{"compound": "ordered Rb0.5K0.5Cl(110) surface", "space_group": "Fm-3m", "system": "8.1 Å thick", "method": "PBEsol", "surface energy [J/m^2]": 0.2}
{"compound": "Tl3TaPo4", "space_group": "I-43m", "method": "r2SCAN shifted to the HSE06 gap with spin–orbit coupling", "long-wavelength index of refraction": 3.64, "electronic contribution to the dielectric constant": 13.3, "n(589 nm)": 4.05, "optical absorption edge at 1 μm⁻¹ (direct transitions only) [eV]": 1.11, "calculated E_onset − E_g [eV]": 0.16, "optical absorption edge at 10 μm⁻¹ (direct transitions only) [eV]": 1.42}
{"compound": "RhNi2Fe", "space_group": "I4/mmm", "method": "r2SCAN", "real part of the relative permittivity at 633 nm": -7.1, "imaginary part of the dielectric constant at a wavelength of 633 nm": 35}
{"compound": "rock-salt InP", "space_group": "Fm-3m", "system": "under biaxial strain of +0.5% in the (110) plane", "method": "vdW-DF-C09", "lowest zone-centre optic mode frequency (negative when imaginary) [cm^-1]": 161.5}
{"compound": "BaAg(SeO3)2", "space_group": "C2/c", "method": "r2SCAN", "max. atomic-sphere spin moment m_s [Bohr magnetons]": 0.38}
{"compound": "CoY4Se2S", "space_group": "P2/m", "method": "r2SCAN", "electronic DOS at the Fermi energy [per eV per atom]": 0.23}
{"compound": "Pt5PbBi", "space_group": "I4/mmm", "system": "(001) surface", "method": "RPBE", "remark": "relaxed again to a volume 9% larger than its try's", "adsorption energy of atomic oxygen at the GGA-RPBE level [eV]": 1.73, "DFT-RPBE OH adsorption energy [eV]": 0.74, "DFT-RPBE adsorption energy of atomic oxygen minus that of OH [eV]": 0.99}
{"compound": "Pt56IrCo15", "space_group": "Cm", "method": "r2SCAN", "largest site-resolved magnetic moment [Bohr magnetons]": 2.33, "saturation magnetization [T]": 0.53, "modulus of the electron spin polarization P(E_F) [%]": 16, "E(lowest non-FM order) − E(FM) [meV per magnetic atom]": 4}
{"compound": "Zn3Mn3As4O16", "space_group": "P21/c", "method": "r2SCAN+U", "energy separation to the next valence band of the same spin [eV]": 0.00}
{"compound": "braunite Mn7SiO12", "method": "r2SCAN", "enthalpy of formation [eV per atom]": -2.2, "expt.": "formation enthalpy = -4261 kJ/mol (braunite, powder, 298.15 K, phase equilibrium with third-law analysis)"}
{"compound": "TaZrVN3", "space_group": "P-6", "method": "PBEsol", "enthalpy of formation [eV per atom]": -1.3}
{"compound": "Ga3V4Ti2N3", "space_group": "C2/c", "method": "r2SCAN", "Fermi-level DOS projected onto Ti 3d orbitals (per eV per Ti atom)": 0.46, "Fermi-level DOS projected onto V 3d orbitals (per eV per V atom)": 0.66, "Fermi-level DOS projected onto Ga 4s orbitals (per eV per Ga atom)": 0.016, "Fermi-level DOS projected onto Ga 4p orbitals (per eV per Ga atom)": 0.12, "Fermi-level DOS projected onto N 2p orbitals (per eV per N atom)": 0.055}